Computed values

With PBEsol+DMFT, we obtain for Cr4 Ru1 (I4/m) an electronic heat capacity coefficient γ of 18.785 mJ/(mol K²).
Calculations on Mn1 Pt12 Sn3 (P4/mmm) with r2SCAN meta-GGA yield an energy above hull of 5 meV/atom, a cohesive energy of 5.49 eV/atom, a states at Fermi level of 0.50 per eV per atom, an unenhanced Sommerfeld coefficient of 18.7 mJ/(mol K²), a density of 17.88 g/cm³ and a formation energy with spin-orbit coupling of -0.384 eV/atom.
Calculations on Ag2 Be2 S5 Sn1 (Pc) with PET-MAD, harmonic, at constant volume, on a structure that the potential relaxed and DFT didn't yield a harmonic heat capacity at 298 K by a learned potential of 215 J/(mol K).
Calculations on Ni1 Sc2 Zn1 (P4/mmm) with PBEsol+DMFT yield an electronic heat capacity coefficient γ of 6.292 mJ/(mol K²).
With r2SCAN meta-GGA, we obtain for Ag8Zn4Bi (I4/mmm) an energy above hull of 29 meV/atom, a cohesive energy of 2.40 eV/atom, a states at Fermi level of 0.30 per eV per atom, an unenhanced Sommerfeld coefficient of 9.2 mJ/(mol K²), a density of 9.76 g/cm³ and a formation energy with spin-orbit coupling of -0.002 eV/atom.
Calculations on L12 Ni3Ge (Pm-3m) with a learned potential, harmonic, at constant volume, without any electrons' part, on a structure that the potential relaxed and DFT didn't yield a harmonic heat capacity at 298 K by a learned potential of 92.0 J/(mol K).
Calculations on Ni₃Al with 7 of 15 Ni atoms replaced by Cu and 2 of 5 Al atoms by Bi with r2SCAN meta-GGA (remark: it fails the test of stability) yield a volume change on forming from the elements of -11.7 %, a heat of formation of -0.0691 eV/atom and an energy above competing phases of 0.18 eV/atom.
Calculations on a (100)-oriented slab of Nb1 Rh5 (thickness ≈ 8 Å) with PBEsol+DMFT yield an electronic heat capacity coefficient γ of 22.350 mJ/(mol K²).
Calculations on AuSbSe (Cm) with r2SCAN+rVV10 yield an energy above hull of 38 meV/atom, a cohesive energy of 3.24 eV/atom, a states at Fermi level of 0.22 per eV per atom, an unenhanced Sommerfeld coefficient of 1.56 mJ/(mol K²), a density of 9.03 g/cm³ and a formation energy with spin-orbit coupling of -0.131 eV/atom.
Calculations on Al2 As1 P1 (P4̄m2) with first-order quasi-harmonic phonons in HSE06 (with r2SCAN's k-mesh correction) yield a Reuss bulk modulus at 300 K by HSE06 of 81.4 GPa, a mean linear thermal expansion at 300 K by HSE06 of 3.7 10⁻⁶/K, a mean Grüneisen parameter at 300 K by HSE06 of 0.55, a heat capacity at constant pressure at 300 K by HSE06 of 85.2 J/(mol K), a thermal pressure coefficient at 300 K by HSE06 of 0.90 MPa/K and a volume at 300 K with vibrations by HSE06 of 21.81 Å³ per atom.
With r2SCAN meta-GGA, we obtain for Cu2ZnSnSe3S (P1) an isochoric heat capacity (50 K) of 70.4 J/(mol K), an isochoric heat capacity (100 K) of 132.8 J/(mol K), an isochoric heat capacity (200 K) of 176.8 J/(mol K), an isochoric heat capacity (298 K) of 188.8 J/(mol K), an isochoric heat capacity (600 K) of 196.8 J/(mol K) and an isochoric heat capacity (1000 K) of 198.4 J/(mol K).
With r2SCAN+rVV10, we obtain for Bi2 Ge3 Te6 (R3m) an isochoric heat capacity (50 K) of 155 J/(mol K), an isochoric heat capacity (100 K) of 231 J/(mol K), an isochoric heat capacity (200 K) of 262 J/(mol K), an isochoric heat capacity (298 K) of 268 J/(mol K), an isochoric heat capacity (600 K) of 273 J/(mol K) and an isochoric heat capacity (1000 K) of 274 J/(mol K).
With r2SCAN meta-GGA, we obtain for Al3 Pd1 Ti2 (P6₃/mmc) an energy above hull of 0.0 meV/atom, a cohesive energy of 4.67 eV/atom, a states at Fermi level of 0.52 per eV per atom, an unenhanced Sommerfeld coefficient of 7.32 mJ/(mol K²) and a density of 4.98 g/cm³.
With PBEsol+DMFT, we obtain for Ga1 Ni1 W6 (Pm3̄) an electronic heat capacity coefficient γ of 11.560 mJ/(mol K²).
With r2SCAN meta-GGA, we obtain for Ba3 In2 O6 (I4/mmm) a vibrational entropy (50 K) of 35 J/(mol K), a vibrational entropy (100 K) of 110 J/(mol K), a vibrational entropy (200 K) of 234 J/(mol K), a vibrational entropy (298 K) of 324 J/(mol K), a vibrational entropy (600 K) of 503 J/(mol K) and a vibrational entropy (1000 K) of 639 J/(mol K).
With r2SCAN meta-GGA, we obtain for monoclinic KClO3 (P21/m) a vibrational entropy (50 K) of 20.5 J/(mol K), a vibrational entropy (100 K) of 55.5 J/(mol K), a vibrational entropy (200 K) of 104.5 J/(mol K), a vibrational entropy (298 K) of 139.0 J/(mol K), a vibrational entropy (600 K) of 211.5 J/(mol K) and a vibrational entropy (1000 K) of 271.0 J/(mol K). As measured, it has a standard entropy of 143 J/(mol K) (298 K).
With r2SCAN meta-GGA, we obtain for Cu1 Fe1 Rh1 (P4/nmm) an energy above hull of 78 meV/atom, a cohesive energy of 4.75 eV/atom, a states at Fermi level of 0.50 per eV per atom, an unenhanced Sommerfeld coefficient of 3.54 mJ/(mol K²) and a density of 9.75 g/cm³.
With r2SCAN meta-GGA, we obtain for Ge1 Rh1 Sc2 Si1 (C2/m) an energy above hull of 5 meV/atom, a cohesive energy of 5.47 eV/atom, a states at Fermi level of 0.48 per eV per atom, an unenhanced Sommerfeld coefficient of 5.65 mJ/(mol K²) and a density of 5.62 g/cm³.
With r2SCAN meta-GGA, we obtain for Ag1 Ca1 Sr3 (Cm) an energy above hull of 14 meV/atom, a cohesive energy of 2.18 eV/atom, a states at Fermi level of 0.91 per eV per atom, an unenhanced Sommerfeld coefficient of 10.75 mJ/(mol K²) and a density of 3.12 g/cm³.
Calculations on AgIn₂ with 5 of 16 In atoms replaced by Al with r2SCAN meta-GGA (remark: it fails the test of stability) yield a volume change on forming from the elements of -1.02 %, a heat of formation of 0.0245 eV/atom and an energy above competing phases of 0.061 eV/atom.
With r2SCAN+rVV10, we obtain for amorphous Zn50Ga23Sn15W12 oxide (remark: a learned potential made the glass) a vibrational entropy at 300 K of 2.60 k_B per atom and a zero-point energy of 65.9 meV/atom.
Calculations on NdAg2Ge2 (I4/mmm) with r2SCAN meta-GGA yield an isochoric heat capacity (50 K) of 56.0 J/(mol K), an isochoric heat capacity (100 K) of 95.5 J/(mol K), an isochoric heat capacity (200 K) of 115.5 J/(mol K), an isochoric heat capacity (298 K) of 120.5 J/(mol K), an isochoric heat capacity (600 K) of 123.5 J/(mol K) and an isochoric heat capacity (1000 K) of 124.5 J/(mol K).
With r2SCAN meta-GGA, we obtain for Ca3BN3 (P4/mmm) a volume at 300 K of 14.80 Å³/atom, a density at 300 K of 2.77 g/cm³, a static bulk modulus of 88 GPa, a bulk modulus at 0 K of 85 GPa, a bulk modulus at 300 K of 83 GPa and a heat capacity at constant pressure at 300 K of 135.1 J/(mol K). In experiments on it, the volume is 14.78 Å³/atom (diffraction).
With r2SCAN meta-GGA, we obtain for Ca2 Pt1 Sn3 (Cm) an energy above hull of 66 meV/atom, a cohesive energy of 3.98 eV/atom, a states at Fermi level of 0.42 per eV per atom, an unenhanced Sommerfeld coefficient of 5.88 mJ/(mol K²), a density of 6.93 g/cm³ and a formation energy with spin-orbit coupling of -0.699 eV/atom.